According to r2SCAN meta-GGA, La3 P5 Zr1 in P6_3/mcm, No. 193 has an optical dielectric constant (real part, 633 nm) of 11 and an imaginary dielectric function ε_2(633 nm) of 14.

At the r2SCAN meta-GGA level, NbPdGa in I4mm shows a mean atoms-in-molecules (AIM) charge on Nb of 0.79 e, a mean atoms-in-molecules (AIM) charge on Pd of -0.79 e and a mean atoms-in-molecules (AIM) charge on Ga of 0.00 e.

According to r2SCAN+rVV10, Ba1 Ca1 O6 Ti2 in I4mm, No. 107 has a net magnetic moment μ of 0.0 μB per atom.

At the r2SCAN+rVV10 level, I3 Rh1 in C2/m, No. 12 shows a shortest Rh–I distance of 2.67 angstrom.

According to MS-B86bl, As1 Nb2 in I4/mmm, No. 139 has an average DOS within approximately ±0.2 eV of the Fermi level of 0.673 states/eV per atom.

At the DFT (PBEsol) level, Au1 Cu8 Pd5 in Amm2, No. 38 (remark: doubtful: it relaxed to a cell whose proportions differ from the given one's by over 8%) shows an average DOS within approximately ±0.4 eV of the Fermi level of 0.443 states/eV per atom and an alloy formation enthalpy from the I4/mmm parent compounds Au3Cu4 and Pd3Cu4 of -15.88 meV/atom.

At the r2SCAN+rVV10 level, Bi2 Ca1 Ga1 in P4/mmm, No. 123 shows a per-atom electron population of the occupied Ga(4s) states of 1.7, a normalized first moment of the occupied Ga 4s projected density of states about E_F of -5.28 eV, a per-atom electron population of the occupied Ga(4p) states of 1.9, a per-atom electron population of the occupied Bi(6s) states of 1.8, a normalized first moment of the occupied Bi 6s projected density of states about E_F of -10.95 eV and a per-atom electron population of the occupied Bi(6p) states of 3.5.

According to HSE06 with spin–orbit coupling, electrons in Na2Mg2FeH8 in Pbam has a thermopower at 600 K for a doping level of 1e+18 cm⁻³ of -660 μV K⁻¹, a thermopower at 600 K for a doping level of 1e+19 cm⁻³ of -462 μV K⁻¹, a thermopower at 600 K for a doping level of 1e+20 cm⁻³ of -274 μV K⁻¹ and a thermopower at 600 K for a doping level of 1e+21 cm⁻³ of -114 μV K⁻¹.

According to r2SCAN meta-GGA, La2 Pd3 Rh1 Si4 in P-4m2, No. 115 has an unscreened free-electron (Drude) plasma energy of 3.92 eV, a smallest eigenvalue of the unscreened plasma frequency tensor of 1.90 eV, a ħω of the lowest plasmon of 15.49 eV, a LSPR quality factor −ε′/ε″ (λ = 633 nm) of 0.16, a percentage of solar radiation absorbed by an opaque slab of 43 % and a VLT (10 nm film) of 33 %.

According to r2SCAN meta-GGA, Ga1 Ge2 Ni2 in Pmmn, No. 59 has a shortest Ni–Ge distance of 2.45 angstrom and a shortest Ni–Ga distance of 2.47 angstrom.

At the DFT (PBEsol) level, Hf1 W1 in P4/nmm, No. 129 shows a volume of 18 Å3/atom.

According to r2SCAN+U, O4 Ta1 W1 in Cmmm, No. 65 (remark: Two compounds that might be among its lowest competing phases, W8O21 (from the Materials Project, space group Pbam, with 116 atoms in its primitive cell) and W25O73 (from the Materials Project, space group P2/c, with 196 atoms in its primitive cell), went uncalculated, so the energy above the hull may be too low) has an energy above the convex hull of 76 meV/atom.